{"formula": "ordered Zn2Sn0.5Si0.5O4", "sg": "I-4", "xc": "r²SCAN", "unit-cell edge length a [Å]": 7.147, "c lattice constant [Å]": 6.761, "D_calc [g/cc]": 5.157, "average nearest-neighbour interatomic distance [Å]": 1.833}
{"formula": "zircon-type VGdO4", "experiment": "a = 7.211, c = 6.35 Å (zircon type, X-ray diffraction), density = 5.47 g/cm³ (single crystal)", "xc": "GGA-PBEsol", "unit-cell edge length a [Å]": 7.187, "c lattice constant [Å]": 6.293, "D_calc [g/cc]": 5.562, "average nearest-neighbour interatomic distance [Å]": 1.811, "average distance from Gd to its 8 nearest neighbors [Å]": 2.385}
{"formula": "hcp Ru", "sg": "P63/mmc", "case": "+3% uniaxial strain along [0001]", "experiment": "unstrained Ru (P63/mmc): density = 12.2 g/cm³ (at STP); unstrained Ru (hexagonal, P63/mmc): a = 2.71, c = 4.28 Å", "xc": "r²SCAN", "unit-cell edge length a [Å]": 2.686, "c lattice constant [Å]": 4.397, "D_calc [g/cc]": 12.22, "average nearest-neighbour interatomic distance [Å]": 2.686, "shortest Ru–X distance (X in the first shell) [Å]": 2.686, "maximum first-shell bond length around ruthenium [Å]": 2.690}
{"formula": "CdCN2", "sg": "R-3m", "experiment": "a = 3.532, c = 14.555 Å (diffraction)", "xc": "r²SCAN", "unit-cell edge length a [Å]": 3.556, "c lattice constant [Å]": 14.58, "D_calc [g/cc]": 4.755, "average nearest-neighbour interatomic distance [Å]": 1.517, "average distance from Cd to its 6 nearest neighbors [Å]": 2.378}
{"formula": "AcAg2BS4", "sg": "I222", "case": "-1.2% uniaxial strain along [100]", "xc": "r²SCAN", "unit-cell edge length a [Å]": 6.505, "lattice constant b [Å]": 6.616, "c lattice constant [Å]": 7.471, "D_calc [g/cc]": 6.010, "average nearest-neighbour interatomic distance [Å]": 2.233, "shortest Ag–X distance (X in the first shell) [Å]": 2.536}
{"formula": "BiPd2Te", "sg": "P-6m2", "xc": "r²SCAN", "unit-cell edge length a [Å]": 4.247, "c lattice constant [Å]": 5.687, "D_calc [g/cc]": 10.27, "average nearest-neighbour interatomic distance [Å]": 2.833}
{"formula": "Pd3Al", "sg": "Immm", "xc": "r²SCAN", "unit-cell edge length a [Å]": 4.000, "lattice constant b [Å]": 4.015, "c lattice constant [Å]": 7.253, "D_calc [g/cc]": 9.871, "average nearest-neighbour interatomic distance [Å]": 2.699, "average distance from Al to its 12 nearest neighbors [Å]": 2.746}
{"formula": "orthorhombic CuGeO3", "sg": "Pmma", "experiment": "a = 4.81, b = 8.47, c = 2.941 Å (orthorhombic uniform (undistorted) phase, 300 K, Pbmm setting, diffraction, on the paper's own axes)", "xc": "HSE06+D3", "unit-cell edge length a [Å]": 8.363, "lattice constant b [Å]": 2.937, "c lattice constant [Å]": 4.795}
{"formula": "In4SnSe7", "sg": "P-3m1", "xc": "r²SCAN+rVV10", "unit-cell edge length a [Å]": 3.998, "c lattice constant [Å]": 22.26, "D_calc [g/cc]": 6.096, "average nearest-neighbour interatomic distance [Å]": 2.751}
{"formula": "9R perovskite BaSiO3", "case": "-4.5% strain applied along the [1-100] axis", "experiment": "unstrained BaSiO3 (P212121): density = 4.4 g/cm³", "xc": "r²SCAN", "unit-cell edge length a [Å]": 5.391, "c lattice constant [Å]": 20.04, "D_calc [g/cc]": 6.133, "average nearest-neighbour interatomic distance [Å]": 1.980, "shortest Si–X distance (X in the first shell) [Å]": 1.781, "maximum first-shell bond length around silicon [Å]": 1.877}
{"formula": "Ti5In4Ga", "sg": "P4/mmm", "xc": "r²SCAN", "unit-cell edge length a [Å]": 2.945, "c lattice constant [Å]": 21.05, "D_calc [g/cc]": 6.987, "average nearest-neighbour interatomic distance [Å]": 2.893, "shortest Ti–X distance (X in the first shell) [Å]": 2.772, "maximum first-shell bond length around titanium [Å]": 3.036}
{"formula": "skutterudite Ru4EuSb12", "experiment": "a = 9.282 Å (filled skutterudite)", "xc": "r²SCAN+rVV10", "unit-cell edge length a [Å]": 9.304}
{"formula": "MnH2", "sg": "I4/mmm", "case": "at 10 GPa", "xc": "GGA-PBEsol", "remark": "not the ground state", "unit-cell edge length a [Å]": 2.771, "c lattice constant [Å]": 3.922, "D_calc [g/cc]": 6.281, "average nearest-neighbour interatomic distance [Å]": 1.697, "shortest H–X distance (X in the first shell) [Å]": 1.697, "maximum first-shell bond length around hydrogen [Å]": 1.697}
{"formula": "Y8BTe4S3", "sg": "R-3m", "case": "Se substituting for S, 1 in 6", "xc": "r²SCAN", "unit-cell edge length a [Å]": 8.147, "c lattice constant [Å]": 21.02, "mean dopant-site bond length (CN = 6) [Å]": 2.863, "relative change in volume per atom [%]": 0.840}
{"formula": "ordered CoPTe0.625Se0.375", "sg": "P1", "case": "-1% isotropic strain within the (001) plane", "xc": "HSE", "unit-cell edge length a [Å]": 5.660, "lattice constant b [Å]": 5.764, "c lattice constant [Å]": 11.51, "D_calc [g/cc]": 7.053, "average nearest-neighbour interatomic distance [Å]": 2.281, "shortest Se–X distance (X in the first shell) [Å]": 2.335}
{"formula": "RhInF6", "sg": "R-3", "xc": "HSE", "unit-cell edge length a [Å]": 5.207, "c lattice constant [Å]": 14.08, "D_calc [g/cc]": 5.000, "average nearest-neighbour interatomic distance [Å]": 1.987}